Computed values

orthorhombic Rb₂Li₃Mn₃O₈ [#16] was studied in r²SCAN+U, where its volume per atom equals 16.8 Å3/atom.
Within HSE06 hybrid DFT, OsPS [P21/c] is found to have a computed smallest direct band-gap energy E_g,dir of 2.06 eV.
Within r2SCAN meta-GGA, monoclinic GaAl(BO₃)₂ [#5] is found to have a net magnetic moment μ of 0.00 μ_B/atom.
orthorhombic IrSbS [#31] (temperature: 300) was studied in r2SCAN meta-GGA, where its proportion of heat-carrying phonon scattering due to four-phonon interactions in an r2SCAN BTE calculation at 300 K equals 3 % and its thermal-conductivity-weighted median phonon mean free path at 300 K from r2SCAN BTE calculations equals 128.3 nm.
Within DFT (PBEsol), tetragonal HfNbC₂ [#141] (keeping the HfZrC₂ lattice) is found to have an average nearest-neighbor distance ⟨d_NN⟩ of 2.312 Å and a mean bond length between the Nb site and its 6 nearest neighbours of 2.316 Å.
wurtzite gallium monophosphide [#186] was studied in r2SCAN meta-GGA, where its computed band gap E_g equals 1.73 eV. Measurements on GaP (P63mc) find a band gap of 2.19 eV (nanostructure, film, 10 K, photoluminescence excitation).
Zr2TiN [P63/mmc] was studied in DFT-LDA (remark: doubtful: it includes the strain energy of another functional's geometry), where its formation enthalpy equals -0.99 eV atom⁻¹.
rhombohedral AgLaO₂ [#166] was studied in PBEsol, Reuss's bound at 300 K, where its Reuss lower bound on the bulk modulus at T = 300 K from GGA-PBEsol equals 99 GPa.
rhombohedral CsTlO₂ [#166] was studied in HSE06 hybrid DFT, where its computed smallest direct band-gap energy E_g,dir equals 2.28 eV.
Within LAK, zinc-blende AlAs [F-43m] (+4.5% uniaxial strain along [001], other dimensions held) is found to have a lowest optical-branch frequency at the BZ center (negative for an imaginary mode) of 344.2 cm⁻¹.
Within vdW-DF-cx, rhombohedral CuGeBr₃ [#167] is found to have a net magnetic moment μ of 0.00 μ_B/atom.
rhombohedral caesium hexachloroniobate(V) (CsNbCl₆) [#148] was studied in r²SCAN+rVV10, where its ρ equals 3.23 g/cm3 and its cohesive energy per atom equals 3.78 eV atom⁻¹.
Within DFT (PBEsol), NbZn2 [Fd-3m] is found to have a direction-averaged ω_p of 3.662 eV, a direction-averaged ρλ of 17.25 10⁻¹⁶ Ω m², a Poisson's ratio from the Hill-averaged bulk and shear moduli of 0.248, a longitudinal acoustic velocity (polycrystalline average) of 5.816 km/s, a S-wave velocity of the polycrystalline material of 3.366 km/s and a θ_D from elastic constants of 456.8 K.
Within PET-MAD-S 1.6 (machine-learned potential), rhombohedral SiTiN₂ [#166] is found to have a shear modulus (VRH average) of 214.0 GPa, a Young's modulus (Voigt–Reuss–Hill average) of 502.9 GPa, an elastic tensor component C11 of 553.9 GPa, an elastic tensor component C12 of 173.8 GPa, an elastic tensor component C13 of 69.16 GPa and an elastic tensor component C33 of 592.5 GPa.
Within r²SCAN+rVV10, hexagonal Ba₃MgN [#194] is found to have a net magnetic moment μ of 0.05 μ_B/atom.
Within DFT (PBEsol), rhombohedral stannous telluride is found to have an elastic tensor component C44 of 50.67 GPa, a Poisson's ratio from the Hill-averaged bulk and shear moduli of 0.231, a longitudinal acoustic velocity (polycrystalline average) of 3.655 km/s, a S-wave velocity of the polycrystalline material of 2.162 km/s and a θ_D from elastic constants of 226.7 K. When SnTe (Fm-3m) is measured, the Poisson's ratio is 0.267 (isotropic average of measured elastic constants), the longitudinal speed of sound is 3005 m/s, or 3.005 km/s and the transverse speed of sound is 1750 m/s (ultrasonic pulse echo). When SnTe (NaCl structure, Fm-3m) is measured, the Debye temperature is 170.5 K (from elastic constants, from room-temperature elastic constants).
trigonal LiURuO₆ [#163] was studied in r²SCAN+U, where its volume per atom equals 11.4 Å3/atom.
rocksalt zirconium(IV) carbide (+3% equibiaxial strain in (001), other strain components zero) was studied in DFT-LDA, where its lowest optical-branch frequency at the BZ center (negative for an imaginary mode) equals 365.1 cm⁻¹.
ScCrC2 [P63/mmc] was studied in r2SCAN meta-GGA, where its ρ equals 4.83 g/cm3, its cohesive energy per atom equals 6.07 eV atom⁻¹ and its N(E_F) equals 0.37 per eV per atom.
Within HSE06 hybrid DFT, CsHgIn2Sb3 [P42/mmc] is found to have a computed band gap E_g of 0.00 eV.
Within r2SCAN meta-GGA, orthorhombic K₂AgNbO₄ [#25] is found to have a volume per atom of 16.1 Å3/atom.
Within DFT (PBEsol), tetragonal NiSi₃P₄ [#121] (-3% (001) biaxial strain) is found to have a strain energy per atom of 17.95 meV/atom and a mean in-plane stress σ_∥ (positive = tensile) of -5.681 GPa.
cubic LiScPt₂ [#225] was studied in DFT (PBEsol), where its formation enthalpy equals -0.93 eV atom⁻¹.
orthorhombic Ca₅Ga₂As₆ [#55] was studied in r2SCAN meta-GGA, where its ρ equals 4.23 g/cm3, its energy above the convex hull of competing phases equals -16 meV/atom and its cohesive energy per atom equals 3.69 eV atom⁻¹. In the lab, Ca5Ga2As6 (Pbam) shows a density of 4.11 g/cm³ (orthorhombic, directly measured).
monoclinic CsGaSe₃ [#14] was studied in r²SCAN+rVV10, where its volume per atom equals 31.7 Å3/atom. Experiment gives it a volume of 32.34 Å³/atom (diffraction).
Within r2SCAN meta-GGA, tetragonal barium sulphate (BaSO₄) [#141] is found to have a ρ of 4.48 g/cm3 and a cohesive energy per atom of 5.14 eV atom⁻¹. As measured, BaSO4 (Pnma) has a cohesive energy of 2929 kJ/mol (298 K, standard enthalpy of atomisation). As measured, BaSO4 (barite, Pnma) has a density of 4.5 g/cm³ (pure).
monoclinic ZnFeSi₂O₆ [#15] was studied in r²SCAN+U, where its formation enthalpy equals -2.52 eV atom⁻¹.
beta-ZrSi [Cmcm] was studied in r2SCAN meta-GGA, where its intrinsic resistivity at 300 K equals 13.4 μΩ-cm. As measured, ZrSi (B27, Pnma) has a resistivity of 49.4 μΩ cm.
delafossite YCuO₂ [#166] was studied in DFT (PBEsol), where its volume per atom equals 15.0 Å3/atom.
Within HSE06 hybrid DFT, rhombohedral titanium nitride fluoride (TiNF) [#166] is found to have a computed smallest direct band-gap energy E_g,dir of 3.06 eV.
WPo3O9 [P63] was studied in an optimally tuned hybrid (PBE-based), where its optimally tuned short-range exact-exchange fraction equals 19.1 % and its spatial spread of the Wannier orbital on which the hybrid functional is tuned equals 0.96 Å².
tetragonal K₂MgH₄ [#139] was studied in r²SCAN+rVV10, where its ρ equals 1.65 g/cm3, its energy above the convex hull of competing phases equals -5 meV/atom and its cohesive energy per atom equals 2.23 eV atom⁻¹.